Simulation summary

DFT-r2SCAN run on CoNi4Zn3 (#123) finished: plasma energy = 4.53 eV, root-mean-square Fermi velocity = 4.44 ×10⁵ m/s, ρ0λ product = 11.6 ×10⁻¹⁶ Ω m², plasma frequency along the direction where it is lowest = 3.62 eV, largest principal plasma frequency = 4.93 eV, ρλ product along the best axis = 9.50 ×10⁻¹⁶ Ω m²
r2SCAN+rVV10 run on RbTa2Se4 (#12) finished: Fermi-level density of states = 0.26 per eV per atom
PBE0 run on rock-salt SrTe (Fm-3m) finished: calculated smallest direct gap = 3.96 eV [measured: smallest direct gap 3.6 eV (optical spectroscopy)]
DFT-r2SCAN run on BaSr2Si3O9 (#2), T = 600 K finished: third-order anharmonic force in classically sampled thermal configurations as a percent of the harmonic force = 20, Γ_4ph as a percentage of Γ_total for heat-carrying phonons = 16, tunnelling contribution as a percentage of thermal conductivity = 45
DFT-r2SCAN run on BaAlIrO6 (#149) finished: VB1–VB2 splitting in the spin channel of the VBM = 0.33 eV
DFT-HSE06 run on CuMnInSe3 (#8) finished: ion-clamped dielectric constant = 6.99, refr. index = 2.64, birefringence Δn = 0.050, sub-gap reflectivity R = 0.204, high-frequency polarizability α∞ = 23.2 Å³ per formula unit
r2SCAN+rVV10 run on rhombohedral graphite (carbon), uniaxially strained by +2% along [0001] finished: strain-induced change in total energy = 0.307 meV per atom, uniaxial tensile stress (negative in compression) = 0.755 GPa
r2SCAN+rVV10 run on C24H32CuN4O6 (#2) finished: K0 = 16 GPa